Computed values

Calculations on Ti$_{6}$PdPt [Pm$\bar{3}$] (+1.5% biaxial strain in the (110) plane) with EAM (force field) (remark: without LO-TO splitting) yield an ω$_{max}$(Γ) of 411 cm⁻¹.
Calculations on ScTi$_{2}$VRu$_{8}$Ge$_{3}$As [P4/mmm] (u: 5.2, double counting: fixed, bands: r2scan, kelvin: 600) with r2SCAN+DMFT at 600 K with U = 5.2 eV and a fixed double counting yield a DMFT magnetic-ion character of the band-edge states (lesser of the two edge values, 0 if there is no gap or a broad band defines it) of 0.00 %.
With r2SCAN, we obtain for ZrAu$_{2}$Zn$_{3}$ [P6/mmm] an EFG tensor eigenvalue V$_{zz}$ for Zr of 8.02 ×10²¹ V/m², an EFG asymmetry (Zr) of 0.00, a size of the Zr NMR quadrupolar coupling C$_{Q}$ of 34.1 MHz, a highest nuclear quadrupole resonance frequency of zirconium of 10.2 MHz, an EFG tensor eigenvalue V$_{zz}$ for Zn of 2.96 ×10²¹ V/m² and an EFG asymmetry (Zn) of 0.73.
Calculations on the (110) surface of SrGa4O7 [C2/c] (ending in GaO over O) with r2SCAN yield an occupied surface-state level above the bulk VBM of 0.73 eV and a direction-averaged surface stress (tensile positive) of 0.2 N/m.
With PBEsol, we obtain for cubic perovskite rubidium magnesium trichloride (-1% biaxial strain in the (110) plane) an E(ε) − E(0) of 1.228 meV atom⁻¹ and a mean in-plane normal stress in the tension-positive convention of -0.725 GPa.
Calculations on Ta2NbSe4S2 [P3m1] with r2SCAN+rVV10 yield a Ta spin moment magnitude (with SOC) of 0.35 Bohr magnetons, a Nb spin moment magnitude (with SOC) of 0.42 Bohr magnetons and a total m$_{s}$ (with SOC) of 2.15 μB per formula unit.
Calculations on a-Ta$_{23.2}$Ba$_{9.5}$O$_{67.4}$ with r2SCAN with HSE06's shift (remark: a learned potential made the glass) yield a theoretical optical band gap E$_{g}$ from the Tauc plot of 4.858 eV and an index of refraction at 633 nm of 1.990.
With r2SCAN, we obtain for Ca$_{2}$IrPdP$_{2}$ [Pmc2$_{1}$] (remark: metallic, and in good metals electrons carry most of the heat) a K/μ of 2.33, a compressional wave velocity of 4.93 km/s, a S-wave velocity V$_{S}$ of 2.57 km/s, an average sound velocity of 2.88 km/s, a θ$_{D}$ of 318 K and a lower limit of lattice thermal conductivity of 0.77 W m-1 K-1.
Calculations on CoPt$_{6}$Cu [P4/mmm] with r2SCAN yield a Fermi-level DOS projected onto Co 3d orbitals (per eV per Co atom) of 0.48, a Fermi-level DOS projected onto Pt 5d orbitals (per eV per Pt atom) of 0.78 and a Fermi-level DOS projected onto Cu 3d orbitals (per eV per Cu atom) of 0.19.
With r2SCAN+rVV10, we obtain for Bi$_{2}$SbTe$_{3}$ [P$\bar{3}$m1] a Fermi-level DOS projected onto Bi 6s orbitals (per eV per Bi atom) of 0.002, a Fermi-level DOS projected onto Bi 6p orbitals (per eV per Bi atom) of 0.035, a Fermi-level DOS projected onto Sb 5s orbitals (per eV per Sb atom) of 0.001, a Fermi-level DOS projected onto Sb 5p orbitals (per eV per Sb atom) of 0.036, a Fermi-level DOS projected onto Te 5s orbitals (per eV per Te atom) of 0.005 and a Fermi-level DOS projected onto Te 5p orbitals (per eV per Te atom) of 0.009.
With r2SCAN, we obtain for CaMgGa$_{3}$ [I$\bar{4}$m2] an EFG tensor eigenvalue V$_{zz}$ for Ca of 1.27 ×10²¹ V/m², an EFG asymmetry (Ca) of 0.00, a size of the Ca NMR quadrupolar coupling C$_{Q}$ of 1.25 MHz, a highest nuclear quadrupole resonance frequency of calcium of 0.269 MHz, an EFG tensor eigenvalue V$_{zz}$ for Mg of -1.28 ×10²¹ V/m² and an EFG asymmetry (Mg) of 0.00.
Calculations on electrons in C4H14CdCl4N2 [P21/c] with HSE06 + SOC yield a thermopower at 900 K for a doping level of 1e+18 cm⁻³ of -617 uV/K, a thermopower at 900 K for a doping level of 1e+19 cm⁻³ of -419 uV/K, a thermopower at 900 K for a doping level of 1e+20 cm⁻³ of -225 uV/K and a thermopower at 900 K for a doping level of 1e+21 cm⁻³ of -56 uV/K.
With r2SCAN, we obtain for La$_{4}$Cd$_{3}$Tl [R$\bar{3}$m] a DOS at the Fermi level (SOC included) of 0.98 per eV per atom.
With phonons alone in r2SCAN, at 300 K, we obtain for orthorhombic SrNbO$_{3}$ an electronic mean free path ℓ at room temperature from r²SCAN, with any spin–orbit coupling correction included of 14.1 nm and an electron-phonon resistivity ρ$_{e}$-ph at room temperature of 10.99 micro-ohm cm. In the lab, SrNbO3 (Pnma) shows a resistivity of 38 μΩ cm (film, 295 K, van der Pauw).
Calculations on VAt2Cl [Cmcm] with r2SCAN+rVV10 yield a local magnetic moment on V of 1.87 Bohr magnetons and a local magnetic moment on At of -0.09 Bohr magnetons.
Calculations on ZrTi$_{2}$C$_{3}$ [P$\bar{3}$m1] with r2SCAN yield an ε′(633 nm) of 5.0 and an imaginary part of the dielectric function at 633 nm of 16.